r²SCAN+D3(BJ) gives C12H8N2O4 [P-1] (at 4 GPa) an average volume per atom of 7.9 Å³ per atom. Experiment gives C12H8N2O4 (P-1) at ambient pressure a volume of 9.78 Å³/atom (298 K, diffraction). r²SCAN gives YCr2Si2 [I4/mmm] an average volume per atom of 17.0 Å³ per atom. r²SCAN gives In4Pd2LaNa [Amm2] an average volume per atom of 22.9 Å³ per atom. optB86b-vdW gives SiTe2 (silicon ditelluride) [R-3m] an average volume per atom of 27.9 Å³ per atom. OFR2 predicts that hcp Al [P63/mmc] (+1.6% uniaxial strain along [0001]) (remark: doubtful: the k-mesh, or the interpolation on it, may be too coarse) has an average volume per atom of 16.1 Å³ per atom. Measurements on unstrained Al (Fm-3m) find a volume of 16.60 Å³/atom (diffraction). r²SCAN+rVV10 gives Y4SnSb2Se [P2/m] an average volume per atom of 28.3 Å³ per atom. r²SCAN predicts that tetragonal TlInSe2 [I4/mcm] has an average volume per atom of 28.9 Å³ per atom. Measurements on it find a volume of 27.77 Å³/atom (diffraction). rev-vdW-DF2 predicts that HfBa2Se2S2 [I4/mmm] has an average volume per atom of 28.5 Å³ per atom. r²SCAN0 gives Ga4B2PSb5 [P3m1] an average volume per atom of 23.2 Å³ per atom. r²SCAN+rVV10 gives Bi2GaRb3 [Ibam] an average volume per atom of 43.0 Å³ per atom. PET-MAD-S 1.6 (machine-learned potential) predicts that Al3YC3 [P63/mmc] has an average volume per atom of 12.6 Å³ per atom. r²SCAN+U gives NpCr2Ba3O9 [P-3m1] an average volume per atom of 13.6 Å³ per atom. r²SCAN gives SrPt2O6 [P-31m] an average volume per atom of 14.1 Å³ per atom. r²SCAN gives defect chalcopyrite CdIn2Te4 [I-4] (at 1 GPa) an average volume per atom of 35.1 Å³ per atom. Measurements on CdIn2Te4 (I-4) at ambient pressure find a volume of 34.10 Å³/atom (diffraction). rVV10 predicts that MgCuPtAl [F-43m] has an average volume per atom of 14.9 Å³ per atom. PBEsol gives IrLuSi3 [I4mm] an average volume per atom of 16.4 Å³ per atom. r²SCAN+rVV10 predicts that Ga7AlSb8 [F-43m] has an average volume per atom of 28.5 Å³ per atom. r²SCAN predicts that GaNiSm [Pnma] has an average volume per atom of 18.4 Å³ per atom. r²SCAN gives SnIn6 [R-3] an average volume per atom of 26.9 Å³ per atom. r²SCAN+rVV10 gives Tl2SrTe2O6 [C2/m] an average volume per atom of 19.9 Å³ per atom. HSE06+D3(BJ) predicts that C20H14N2S6 [P21/c] (at 1.5 GPa) has an average volume per atom of 10.6 Å³ per atom. As measured, C20H14N2S6 (P21/c) at ambient pressure has a volume of 12.11 Å³/atom (271 K, diffraction). r²SCAN gives Zn4KSb3O12 [R3] an average volume per atom of 12.5 Å³ per atom. In experiments on it, the volume is 12.44 Å³/atom (293 K, diffraction). r²SCAN+rVV10 gives CuNa2CsBr4 [Cmcm] an average volume per atom of 29.0 Å³ per atom. SevenNet-0 (machine-learned potential) predicts that orthorhombic platinum monogermanide (+0.75% biaxial strain in the (100) plane) has an average volume per atom of 16.9 Å³ per atom. In the lab, unstrained PtGe (Pnma) shows a volume of 16.08 Å³/atom (diffraction).